First-principles data

crystal; space group; case; method; remark; result; experiment
P2Se; P21/m, No. 11; biaxially strained by +1.5% in the (001) plane; rVV10; -; "strain energy 2.946 meV atom⁻¹; mean in-plane normal stress in the tension-positive convention 1.363 GPa"; -
Fe2(SeO4)3; P21/c, No. 14; -; r2SCAN+U; -; heat of formation -1.02 eV atom⁻¹; -
CaPb4Se5; I4/mmm, No. 139; -; r2SCAN shifted to the HSE06 gap + spin-orbit coupling; -; "ordinary index no at 589 nm (E ⊥ c) 5.04; refractive index at 589 nm for light polarized along c 4.50"; -
ordered HfNi2Ga0.5Al0.5; P-3m1, No. 164; -; r²SCAN; -; "Ga quadrupolar coupling magnitude 46.5 MHz; maximum gallium nuclear quadrupole resonance (NQR) frequency 23.3 MHz; Vzz(Al) 4.02 ×10²¹ V/m²; Al quadrupolar asymmetry parameter ηQ 0.00; Al quadrupolar coupling magnitude 14.3 MHz; maximum aluminum nuclear quadrupole resonance (NQR) frequency 4.28 MHz"; -
Cs4CrSnBr12; R-3m; -; HSE; -; highest spin moment of any atom 2.849 μB; -
Mn3FeO4; C2/m, No. 12; -; r2SCAN+U; -; cell volume per atom 10.8 Å³ per atom; -
NaMg11Hf11TiB48; P6/mmm, No. 191; -; GGA-PBEsol; -; theoretical band gap 0.00 eV; -
TiPtSSe3; P3m1, No. 156; -; PBEsol+DMFT; -; "long-time d-shell moment in the paramagnet (maximum over sites) 0.040 μB; maximum instantaneous local moment of a d shell 1.465 μB; quasiparticle mass renormalization 1.085"; -
Na3B20; Cmmm; neutral B vacancy (site 2 of 6), 46-atom cell; GGA-PBEsol; -; electronic DOS in a window of about ±0.4 eV centered on the Fermi energy 0.071 states/eV per atom; -
In12Ga4Ir2O15; Pnn2, No. 34; -; r²SCAN; -; "occupation n_4p per Ga atom 0.8; mean energy of the filled gallium 4p states measured from the valence band edge -4.42 eV; occupation n_5d per Ir atom 8.1; mean energy of the filled iridium 5d states measured from the valence band edge -1.80 eV; occupation n_2p per O atom 4.9; mean energy of the filled oxygen 2p states measured from the valence band edge -3.49 eV"; -
Ti2Pt3 (001) surface; Cmcm, No. 63; thickness t = 9.2 Å; HSE12; -; electronic DOS in a window of about ±0.2 eV centered on the Fermi energy 0.360 states/eV per atom; -
Ca2YPaN4; P2/m, No. 10; -; r²SCAN; -; heat of formation -1.74 eV atom⁻¹; -
K2(H3PO4)(SeO4); Pc, No. 7; -; r²SCAN; -; "hull distance 0.0 meV atom⁻¹; cohesion energy 4.10 eV atom⁻¹; mass density 2.65 g/cm³"; -
C11H16NO5P; P21, No. 4; -; r2SCAN+rVV10; -; K0 17 GPa; -
Rb2In2As3; C2/m, No. 12; -; r2SCAN+rVV10; -; "plasma energy 0.74 eV; square root of the mean-square Fermi velocity 2.90 ×10⁵ m/s; electrical resistivity times electron MFP 288 ×10⁻¹⁶ Ω m²; ωp,min 0.25 eV; largest principal plasma frequency 0.99 eV; resistivity–mean free path product along the best axis 159 ×10⁻¹⁶ Ω m²"; -
Mg3N2; R-3c; -; r²SCAN; -; theoretical minimum vertical gap between the valence and conduction bands 1.82 eV; Mg3N2 (Ia-3): band gap = 2.8 eV
Mo2OCl8; C2/m, No. 12; -; HSE; -; theoretical band gap 0.90 eV; -
YScAs; I4/mmm; -; r²SCAN; -; heat of formation -1.16 eV atom⁻¹; -
Y5Si3 on Si(111), with segregated Se; -; -; r²SCAN; -; γ_int -0.51 J/m^2; -
In2(HPO3)3; P63/m, No. 176; -; r²SCAN; -; "1D u_rms(In) at 298 K 0.110 Å; 1D u_rms(H) at 298 K 0.182 Å; 1D u_rms(P) at 298 K 0.106 Å; 1D u_rms(O) at 298 K 0.139 Å"; -
Fd-3m Si(111) on R3m InSe(0001); -; -; r2SCAN+rVV10; -; d_min (film–substrate) 2.33 Å; -
Na3CuCdMo3O12; Ia-3, No. 206; -; r²SCAN; -; magnetic moment 0.00 μB/atom; -
Hf(CN2)2; Pbcn, No. 60; hole carriers; HSE06 + spin-orbit coupling; -; "S (900 K, doping 1e+18 cm⁻³) 717 μV K⁻¹; S (900 K, doping 1e+19 cm⁻³) 518 μV K⁻¹; S (900 K, doping 1e+20 cm⁻³) 322 μV K⁻¹; S (900 K, doping 1e+21 cm⁻³) 139 μV K⁻¹"; -
NaZnAs; P-6m2; -; PBEsol+D3(BJ); -; cell volume per atom 21.1 Å³ per atom; -
Pt5Cd; C2/m, No. 12; -; r²SCAN; -; "mass density 19.08 g/cm³; mean nearest-neighbor separation 2.767 Å; lattice parameter a 12.39 Å; lattice parameter b 2.800 Å; c 5.601 Å; β angle of the conventional unit cell 103.0 degrees"; -
Ba2Pt6GaSb; C2/m, No. 12; -; r²SCAN; -; cell volume per atom 23.0 Å³ per atom; -
Lu2Si2O7; P43212; -; r2SCAN+U, at the ground state's structure; -; estimated EC − E_5d(Ce³⁺) 0.81 eV; -
BaMg4Ga2; Cmmm, No. 65; -; r²SCAN; -; "interband contribution to ε2 at 3 eV 12; interband contribution to ε2 at 5 eV 2.4"; -
Sn11AsS24; R-3, No. 148; -; r2SCAN+rVV10; -; "shear modulus μ 22 GPa; elastic modulus 55 GPa"; -
Ba4Fe2S4I5; I4/m, No. 87; -; r2SCAN+rVV10 and HSE06; -; "electronic contribution to the dielectric constant 4.88; vibrational part of the static dielectric constant 5.16; optical index n 2.21; double refraction 0.271; reflectance R (hν < Eg) 0.142; high-frequency polarizability α∞ 65.5 Å³ per formula unit"; -
Ca2SiO4; P21/m, No. 11; -; r²SCAN; -; "hull distance 35 meV atom⁻¹; cohesion energy 6.18 eV atom⁻¹; mass density 3.12 g/cm³"; Ca2SiO4 (larnite (β), P21/c): density = 3.28 g/cm³ (measured specific gravity)
ordered Hf0.5Zr0.5O2; Pc, No. 7; complex formed by Ga replacing Hf and Mg replacing Hf (Ga_Hf–Mg_Hf), alloy in an ordered configuration; HSE; "the host may rearrange around Ga_Hf–Mg_Hf(+1); another spin is within 0.1 eV"; μ_spin(q = +1) 0 μB; -